Computed values

When trigonal Mn3Rh4Sb3 (P-3m1) (pair: Mn Sb) is calculated with PET-OMATPES, in a cluster expansion on structures that the potential relaxed and DFT didn't, the proportion of antisites at 1000 K predicted by a cluster expansion of machine learning interatomic potential energies is 0.0 % and the ordering energy from an MLIP-based cluster expansion is 166 meV atom⁻¹. We ran DFT-PBEsol on trigonal CaMg2Bi2 (P-3m1) and found that its ρ_calc is 5.706 g/cm^3, its mean NN distance is 2.987 angstrom, its cell parameter a is 4.734 angstrom, its unit-cell parameter c is 7.598 angstrom and its average distance from the Bi site to its 7 nearest neighbors is 3.078 angstrom. In the lab, it shows a density of 5.8 g/cm³ (Al2CaSi2 type, direct density measurement) and a = 4.733, c = 7.678 Å (CaAl2Si2 type, trigonal, 300 K, neutron powder diffraction).